{"formula": "wolframite-type MgMoO4", "case": "Hf(Mg), substitution level 1/4", "xc": "DFT-r2SCAN", "lattice parameter a [Å]": 4.735, "b-axis length [Å]": 5.683, "unit-cell parameter c [Å]": 4.963, "average distance from the dopant site to its 6 nearest neighbors [Å]": 2.088, "atomic volume change ΔΩ/Ω0 [%]": 2.226}
{"formula": "FeGa3", "sg": "P42/mnm", "xc": "DFT (LDA)", "lattice parameter a [Å]": 6.110, "unit-cell parameter c [Å]": 6.395, "measured": "a = 6.267, c = 6.56 Å (tetragonal, powder XRD)"}
{"formula": "Al3Fe2Mn", "sg": "P4/mmm, #123", "case": "at 12 GPa", "xc": "DFT-PBEsol", "lattice parameter a [Å]": 2.794, "unit-cell parameter c [Å]": 8.573, "D_calc [g cm⁻³]": 6.142, "average nearest-neighbor distance [Å]": 2.417, "shortest Mn–neighbor distance in the first coordination shell [Å]": 2.501, "distance from Mn to its farthest first-shell neighbor [Å]": 2.889}
{"formula": "Pd2PtNi5", "sg": "Cmmm", "xc": "DFT-r2SCAN", "lattice parameter a [Å]": 7.189, "b-axis length [Å]": 7.451, "unit-cell parameter c [Å]": 3.717, "D_calc [g cm⁻³]": 11.70, "average nearest-neighbor distance [Å]": 2.556}
{"formula": "Cs2PdSe8", "sg": "I4_1/acd, #142", "xc": "r2SCAN-L", "lattice parameter a [Å]": 15.245, "unit-cell parameter c [Å]": 13.117}
{"formula": "cubic CaO3Si perovskite", "case": "at 9 GPa", "xc": "DFT-HSE06", "lattice parameter a [Å]": 3.529, "D_calc [g cm⁻³]": 4.388, "average nearest-neighbor distance [Å]": 1.911, "shortest O–neighbor distance in the first coordination shell [Å]": 1.765, "distance from O to its farthest first-shell neighbor [Å]": 1.765, "dilatation ΔV/V [%]": -3.373, "measured": "CaO3Si (perovskite, Pm-3m) at ambient pressure: density = 4.25 g/cm³"}
{"formula": "As5Bi2Ga6In", "sg": "Imm2, #44", "xc": "DFT-r2SCAN", "lattice parameter a [Å]": 4.160, "b-axis length [Å]": 4.192, "unit-cell parameter c [Å]": 41.73, "D_calc [g cm⁻³]": 6.050, "average nearest-neighbor distance [Å]": 2.541, "shortest As–neighbor distance in the first coordination shell [Å]": 2.490}
{"formula": "Ca2Ni3RhSb4", "sg": "C222, #21", "case": "Fe(Ni) (4-fold site), substitution level 1/9", "xc": "DFT-r2SCAN", "remark": "doubtful: the k-mesh, or the interpolation on it, may be too coarse", "lattice parameter a [Å]": 6.266, "b-axis length [Å]": 6.311}
{"formula": "V2TiSiC4", "sg": "P3m1", "case": "+1.5% uniaxial strain along [0001]", "xc": "DFT-r2SCAN", "lattice parameter a [Å]": 3.165, "unit-cell parameter c [Å]": 10.69, "D_calc [g cm⁻³]": 4.045, "average nearest-neighbor distance [Å]": 1.917, "shortest V–neighbor distance in the first coordination shell [Å]": 1.861, "distance from V to its farthest first-shell neighbor [Å]": 2.054}
{"formula": "KAgRuCl6", "sg": "P312", "xc": "DFT-r2SCAN", "lattice parameter a [Å]": 6.673, "unit-cell parameter c [Å]": 6.627}
{"formula": "VMo", "sg": "Pm-3m", "xc": "DFT-r2SCAN", "lattice parameter a [Å]": 3.057, "D_calc [g cm⁻³]": 8.538, "average nearest-neighbor distance [Å]": 2.647}
{"formula": "Ba5In", "sg": "P4/mmm, #123", "xc": "DFT-r2SCAN", "lattice parameter a [Å]": 4.344, "unit-cell parameter c [Å]": 18.13, "D_calc [g cm⁻³]": 3.891, "average nearest-neighbor distance [Å]": 3.996, "shortest In–neighbor distance in the first coordination shell [Å]": 3.648, "distance from In to its farthest first-shell neighbor [Å]": 3.648}
{"formula": "TiNiAl2", "sg": "P3m1", "xc": "DFT-r2SCAN", "lattice parameter a [Å]": 2.799, "unit-cell parameter c [Å]": 8.488, "D_calc [g cm⁻³]": 4.628, "average nearest-neighbor distance [Å]": 2.578, "separation of the closest pair of atoms [Å]": 2.447}
{"formula": "Mn2ZnGa", "sg": "P4/mmm", "case": "Al substituting for Ga, 1 in 8", "xc": "DFT-r2SCAN", "lattice parameter a [Å]": 3.855, "unit-cell parameter c [Å]": 3.680, "average distance from the dopant site to its 12 nearest neighbors [Å]": 2.681, "atomic volume change ΔΩ/Ω0 [%]": -0.031}
{"formula": "C2InSeZr4", "sg": "P-6m2, #187", "case": "Hf(Zr) (site 2 of 2), substitution level 1/16", "xc": "DFT-r2SCAN", "lattice parameter a [Å]": 3.419, "unit-cell parameter c [Å]": 13.78, "average distance from the dopant site to its 3 nearest neighbors [Å]": 2.286, "atomic volume change ΔΩ/Ω0 [%]": -0.286}
{"formula": "NScZr", "sg": "P-6m2, #187", "case": "(11-20)-plane biaxial strain: +0.75%", "xc": "DFT-r2SCAN", "lattice parameter a [Å]": 3.204, "unit-cell parameter c [Å]": 10.93, "D_calc [g cm⁻³]": 5.160, "average nearest-neighbor distance [Å]": 2.367, "shortest N–neighbor distance in the first coordination shell [Å]": 2.174, "distance from N to its farthest first-shell neighbor [Å]": 2.340}
{"formula": "CsHoTe3Zn", "sg": "Cmcm, #63", "xc": "DFT-PBE", "lattice parameter a [Å]": 4.425, "b-axis length [Å]": 17.343, "unit-cell parameter c [Å]": 11.698, "measured": "a = 4.376, b = 16.721, c = 11.582 Å (153 K, diffraction, on the paper's own axes)"}
{"formula": "Al3GaIn4Sb8", "sg": "Cm, #8", "case": "Ge(Al) (site 3 of 3), dopant: Ge, 11.1%", "xc": "DFT-r2SCAN", "lattice parameter a [Å]": 14.88, "b-axis length [Å]": 4.522, "unit-cell parameter c [Å]": 15.59, "average distance from the dopant site to its 4 nearest neighbors [Å]": 2.724, "atomic volume change ΔΩ/Ω0 [%]": 0.612}
{"formula": "AlYZn", "sg": "P6_3/mmc, #194", "case": "(0001)-plane biaxial strain: -2.4%", "xc": "DFT-r2SCAN", "lattice parameter a [Å]": 4.319, "unit-cell parameter c [Å]": 7.493, "D_calc [g cm⁻³]": 4.972, "average nearest-neighbor distance [Å]": 2.702, "shortest Al–neighbor distance in the first coordination shell [Å]": 2.494, "distance from Al to its farthest first-shell neighbor [Å]": 2.494}
{"formula": "BCaNi4", "sg": "P6/mmm, #191", "case": "Ga(B), substitution level 1/6", "xc": "DFT-r2SCAN", "lattice parameter a [Å]": 5.013, "unit-cell parameter c [Å]": 6.908, "average distance from the dopant site to its 6 nearest neighbors [Å]": 2.265, "atomic volume change ΔΩ/Ω0 [%]": 2.705}
{"formula": "AuIrS4", "sg": "P2/m, #10", "xc": "DFT-r2SCAN", "lattice parameter a [Å]": 4.545, "b-axis length [Å]": 3.564, "unit-cell parameter c [Å]": 7.018, "D_calc [g cm⁻³]": 7.560, "average nearest-neighbor distance [Å]": 2.292, "lattice parameter β (conventional cell) [deg]": 91.57}
{"formula": "CeCu2Si2", "sg": "I4/mmm, #139", "xc": "DFT-PBEsol", "lattice parameter a [Å]": 4.033, "unit-cell parameter c [Å]": 9.709, "D_calc [g cm⁻³]": 6.801, "average nearest-neighbor distance [Å]": 2.506, "measured": "a = 4.1, c = 9.924 Å (ThCr2Si2 type, powder, 300 K, X-ray diffraction)"}
{"formula": "rock salt BrK", "sg": "Fm-3m, #225", "xc": "r2SCAN0", "lattice parameter a [Å]": 6.598, "measured": "a = 6.6 Å (NaCl type, 298 K)"}
{"formula": "3R-AgGaO2", "xc": "DFT-r2SCAN", "lattice parameter a [Å]": 2.991, "unit-cell parameter c [Å]": 18.63, "D_calc [g cm⁻³]": 7.232, "average nearest-neighbor distance [Å]": 2.024, "shortest Ag–neighbor distance in the first coordination shell [Å]": 2.100, "distance from Ag to its farthest first-shell neighbor [Å]": 2.100, "measured": "a = 2.991, c = 18.555 Å (3-layer polytype, powder XRD)"}
{"formula": "CoNi5", "sg": "P4/mmm, #123", "xc": "DFT-r2SCAN", "lattice parameter a [Å]": 2.449, "unit-cell parameter c [Å]": 10.53, "D_calc [g cm⁻³]": 9.259, "average nearest-neighbor distance [Å]": 2.449, "separation of the closest pair of atoms [Å]": 2.449}
{"formula": "ZrMo2SnSe8", "sg": "P2/m", "case": "at 1 GPa", "xc": "r2SCAN+rVV10", "lattice parameter a [Å]": 6.242, "b-axis length [Å]": 3.587, "unit-cell parameter c [Å]": 12.13, "D_calc [g cm⁻³]": 6.318, "average nearest-neighbor distance [Å]": 2.617, "shortest Mo–neighbor distance in the first coordination shell [Å]": 2.581}
{"formula": "fluorite-type Al2Pt", "case": "uniaxial [111] strain of +1.2%", "xc": "DFT-r2SCAN", "lattice parameter a [Å]": 5.913, "D_calc [g cm⁻³]": 8.004, "average nearest-neighbor distance [Å]": 2.557, "shortest Al–neighbor distance in the first coordination shell [Å]": 2.557, "distance from Al to its farthest first-shell neighbor [Å]": 2.571, "mean transverse strain ε_trans [%]": -0.396, "measured": "unstrained Al2Pt (cF12, Fm-3m): a = 5.92 Å; unstrained Al2Pt (Fm-3m): density = 7.963 g/cm³ (X-ray)"}
{"formula": "AsF5ORb2", "sg": "I4mm, #107", "xc": "DFT-HSE06", "lattice parameter a [Å]": 5.967, "unit-cell parameter c [Å]": 9.178, "D_calc [g cm⁻³]": 3.627, "average nearest-neighbor distance [Å]": 2.045, "average distance from Rb to its 12 nearest neighbors [Å]": 3.101}
{"formula": "Ti3Cu", "sg": "P4/mmm", "xc": "DFT-r2SCAN", "lattice parameter a [Å]": 2.888, "unit-cell parameter c [Å]": 7.526, "D_calc [g cm⁻³]": 5.482, "average nearest-neighbor distance [Å]": 2.734, "measured": "a = 4.158, c = 3.594 Å (tetragonal)"}
{"formula": "Al3BP3As", "sg": "Pmm2", "case": "-0.75% biaxial strain in the (001) plane", "xc": "DFT-r2SCAN", "lattice parameter a [Å]": 3.683, "b-axis length [Å]": 7.465, "unit-cell parameter c [Å]": 5.373, "D_calc [g cm⁻³]": 2.918, "average nearest-neighbor distance [Å]": 2.206, "shortest As–neighbor distance in the first coordination shell [Å]": 2.390}
{"formula": "HfRuSc", "sg": "Pmmm, #47", "xc": "DFT-r2SCAN", "lattice parameter a [Å]": 4.569, "b-axis length [Å]": 4.588, "unit-cell parameter c [Å]": 10.72, "D_calc [g cm⁻³]": 9.589, "average nearest-neighbor distance [Å]": 2.828}
{"formula": "PdZnIn4", "sg": "P4/mmm", "xc": "DFT-r2SCAN", "lattice parameter a [Å]": 4.556, "unit-cell parameter c [Å]": 6.466}